With DFT (PBEsol), we obtain for ScInGaN3 [P3m1] (+2.25% biaxial strain in the (0001) plane) an a of 3.234 Å, a c of 7.542 Å, a density of 6.598 g cm⁻³, a mean nearest-neighbour (NN) spacing of 2.230 Å, a shortest bond length from Ga to its first coordination sphere of 2.195 Å and a maximum distance from Ga to its first-shell neighbors of 2.207 Å.
With r2SCAN meta-GGA, we obtain for PbBrCl (lead bromide chloride) [P21/m] a density of 5.64 g cm⁻³ and a decomposition energy ΔE_d (compound minus competing phases) of 16 meV/atom.
With r2SCAN meta-GGA, we obtain for B2 RuGa [Pm-3m] an EPC constant λ of 0.506 and a conduction-electron mean free path at 300 K of 5.893 nm.
With DFT (PBE), we obtain for NpAsTe [P4/nmm] a density of 9.58 g cm⁻³, a decomposition energy ΔE_d (compound minus competing phases) of 21 meV/atom, an E_coh per atom of 4.18 eV atom⁻¹ and a total DOS at the Fermi energy of 2.02 per eV per atom.
With r2SCAN meta-GGA, we obtain for VWN2 [Pmm2] a volume of 9.4 A^3/atom.
Calculations on KCl3 [P2/m] (start: r²SCAN) with GW (G0W0@r2SCAN) yield a computed E_g of 4.39 eV.
In the lab, CuFeO2 (R-3m) shows a density of 5.41 g/cm³ (delafossite, natural mineral). Calculations on delafossite CuFeO2 [R-3m] with r2SCAN meta-GGA yield a density of 5.55 g cm⁻³, a decomposition energy ΔE_d (compound minus competing phases) of 30 meV/atom and an E_coh per atom of 4.78 eV atom⁻¹.
With r2SCAN meta-GGA, we obtain for Ni2Pd3Au2O8 [P-1] a density of 7.71 g cm⁻³, a decomposition energy ΔE_d (compound minus competing phases) of 71 meV/atom and an E_coh per atom of 4.00 eV atom⁻¹.
Calculations on SBr2 (sulfur(II) bromide) [Cc] with HSE06 hybrid DFT yield a computed minimum vertical gap between the valence and conduction bands of 2.09 eV.
With r2SCAN+rVV10, we obtain for Al3AsO6 [R-3] a density of 4.01 g cm⁻³, a decomposition energy ΔE_d (compound minus competing phases) of 17 meV/atom and an E_coh per atom of 5.98 eV atom⁻¹.
Calculations on Ba2TiSnO6 [P4/mmm] (under biaxial strain of -2% in the (110) plane) with DFT (PBE) (remark: doubtful) yield an electron effective mass of 0.70 m_0.
With r2SCAN meta-GGA, we obtain for LiTi2SbO6 [R3] a volume of 11.5 A^3/atom.
With r2SCAN meta-GGA, we obtain for Li2ZnGeS4 [I-4] a heat of formation of -1.04 eV atom⁻¹.
With DFT (PBEsol), we obtain for TiSiC2 [P3m1] (uniaxially strained by +2% along [0001]) a lowest optical-branch frequency at the BZ center (negative for an imaginary mode) of 192.9 cm-1, an average lattice thermal conductivity at 300 K of 88.50 W/mK, a κ_L (⊥ c, 300 K) of 104.5 W/mK, a lattice thermal conductivity κ_L along c at 300 K of 56.48 W/mK and an orientation-averaged phonon thermal conductivity at 300 K for isotopically pure material of 95.34 W/mK.
With DFT (PBEsol), we obtain for Sc4BiSb3 [Pm-3m] a volume of 24.9 A^3/atom.
With DFT (PBEsol), we obtain for AgCuSb2 [P-3m1] a volume of 20.9 A^3/atom.
With GLLB-SC, we obtain for ordered Sc0.5Al0.5N [P4/mmm] a computed E_g of 2.25 eV.
Experimentally, unstrained S (native sulfur, Fddd) has a band gap of 2.6 eV (approximate). Calculations on S [P3121] (under +1.5% of biaxial strain in the (0001) plane) with revPBE yield a computed largest energy gap near the Fermi level of 2.026 eV and a computed ε(lowest unoccupied) − ε(highest occupied) of 2.026 eV.
Experiment gives CaTa4O11 (P6322) a band gap of 4.4 eV (powder). With GW (G0W0@r2SCAN), we obtain for CaTa4O11 [P6322] (start: r²SCAN) a computed E_g of 5.47 eV.
Calculations on CsInO2 [R-3m] (carriers: electrons) with PBEsol, with HSE06's band energies yield a μ_e (best axis, full e–ph matrix elements) of 150 cm2/V·s, a μ_e ⊥ c (tetragonal, trigonal or hexagonal) of 150 cm2/V·s, an electron mobility along the c axis of a tetragonal, trigonal or hexagonal crystal of 110 cm2/V·s, an n-type weighted mobility μ_n(m_d*/m_0)^(3/2) of 22 cm2/V·s, an electron transport relaxation time τ_e of 24 fs and a magnitude of the thermoelectric power α for electron doping of 10¹⁸ cm⁻³ within that model of 290 μV/K.
Calculations on BeZnPBr [I212121] (temperature: 300) with PET-MAD, anharmonic (SCPH), on a structure that the potential relaxed and DFT didn't yield a MLIP-based SCPH lowest static phonon frequency of the superlattice at 300 K of -100 cm-1, a SCPH static frequency of the lowest cell-doubling phonon at 300 K with an MLIP of -100 cm-1, a static frequency of the lowest-lying zone-centre optic mode, provided it is polar, at 300 K by SCPH with a machine-learning interatomic potential of -87 cm-1 and a SCPH anharmonicity score at 300 K computed with a machine-learned interatomic potential of 0.35.
With DFT-LDA, we obtain for ordered Si0.5Ge0.25Sn0.25 [Pmm2] (under biaxial strain of +0.75% in the (001) plane) a strain energy per atom of 0.979 meV/atom and a mean in-plane stress (negative in compression) of 0.915 GPa.
With r2SCAN+rVV10, we obtain for benitoite-type BaTiGe3O9 a volume of 14.6 A^3/atom.
Calculations on GaBAs2 [P-4m2] (-3.6% uniaxial strain along [110]) with SCAN yield a volume of 17.6 A^3/atom.